DFT results

| Compound | Space group | System | Theory | Remark | Volume per atom [A^3/atom] | expt. |
|---|---|---|---|---|---|---|
| In$_2$Ir$_2$O$_7$ | Fd$\bar{3}$m, #227 | - | HSE06 hybrid DFT | - | 11.3 | - |
| NaSr$_2$Fe$_2$N$_3$ | C2/c, #15 | uniaxial [100] strain of -4.5% | r2SCAN meta-GGA | - | 16.1 | - |
| Li$_2$RhGa | F$\bar{4}$3m, #216 | - | MACE-MPA-0 (machine-learned potential) | - | 13.6 | volume 13.72 Å³/atom (diffraction) |
| 1T-HfTe$_2$ | - | - | revPBE | it relaxed far from the starting structure | 46.7 | - |
| SrMgLiSi2 | P42/mmc | - | TM | - | 21.0 | - |
| ordered ZnS$_{0.25}$Se$_{0.75}$ | Amm2, #38 | uniaxial [010] strain of -0.5% | PET-OMat-S (machine-learned potential) | - | 22.7 | - |
| RbPtPb2 | Cmcm | - | r2SCAN meta-GGA | - | 30.5 | - |
| Sr$_2$V$_{0.467}$Co$_{0.533}$O$_4$ | I4/mmm, #139 | random substitutional alloy | r2SCAN+U | One of its two starts of the spins gave no result, and may have been far lower, so its energies are only upper limits | 13.3 | - |
| Sr$_3$RhGe$_3$ | Cmcm, #63 | - | r2SCAN meta-GGA | - | 25.1 | - |
| CdZn$_2$In$_2$O$_6$ | R3m, #160 | under biaxial strain of +3% in the (11$\bar{2}$0) plane | r2SCAN meta-GGA | - | 13.8 | - |
| AuHg$_2$AlS$_4$ | I$\bar{4}$2m, #121 | - | r2SCAN meta-GGA | - | 23.3 | - |
| C$_6$H$_4$B$_2$O$_4$ | Pbca, #61 | - | r2SCAN+rVV10 | - | 9.9 | volume 10.49 Å³/atom (150 K, diffraction) |
| AgZnPO$_4$ | I$\bar{4}$, #82 | - | GGA-PBEsol | - | 14.0 | AgZnPO4 (P21/c): volume 14.08 Å³/atom (296 K, diffraction) |
| Nb2Ru3Ga | Cmmm | - | r2SCAN meta-GGA | - | 15.0 | - |
| p-chloranil (C$_6$Cl$_4$O$_2$) | - | under biaxial strain of -1.5% in the (001) plane | rVV10 | - | 16.1 | unstrained C6Cl4O2 (P21/c): volume 17.01 Å³/atom (100 K, diffraction) |
| PdCd$_4$ | I4/m, #87 | - | r2SCAN+rVV10 | - | 18.6 | - |
| Fe$_2$Co$_2$Ni$_3$ | Cmmm, #65 | - | r2SCAN meta-GGA | - | 11.0 | - |
| CaNb$_2$Tc$_3$ | P4/mmm, #123 | - | GGA-PBEsol | - | 17.1 | - |
| FeCo$_2$Pb | Fm$\bar{3}$m, #225 | - | r2SCAN+rVV10 | - | 13.9 | - |
| BaCu$_5$In$_2$ | Immm, #71 | - | r2SCAN meta-GGA | - | 19.4 | - |
| CdPuO2(TeO3)2 | C2/m | - | r2SCAN+rVV10 | - | 15.3 | - |
| HfCu$_4$Zn | F$\bar{4}$3m, #216 | - | HISS | - | 13.7 | - |
| RhCuSn$_4$ | I4$_1$/amd, #141 | - | r2SCAN meta-GGA | - | 21.5 | - |
| V$_4$MoAl | P4/mmm, #123 | - | GGA-PBEsol | - | 13.6 | - |
| MnRhO$_4$ | P2$_1$/c, #14 | - | r2SCAN+U | - | 9.8 | - |
| C9H8ClNO3 | P-1 | - | r2SCAN+D3(BJ) | - | 10.4 | volume 10.76 Å³/atom (120 K, diffraction) |
| CdHg$_5$S$_2$Te$_4$ | P3m1, #156 | - | GGA-PBEsol | - | 31.4 | - |
| Nb$_2$MoW$_3$Cr$_2$N$_4$ | I4mm, #107 | - | r2SCAN meta-GGA | - | 12.0 | - |
| BaCu$_2$P$_4$ | Fddd, #70 | - | MACE-MPA-0 (machine-learned potential) | - | 21.3 | - |
| CdZn$_2$SeTe$_2$ | Imm2, #44 | - | Stillinger-Weber (force field) | - | 28.1 | - |
| Sr$_4$N$_2$HBr | R$\bar{3}$m, #166 | - | r2SCAN meta-GGA | - | 22.1 | - |
| FeAsS | P21/c | - | r2SCAN+rVV10 | - | 14.1 | volume 14.62 Å³/atom (diffraction) |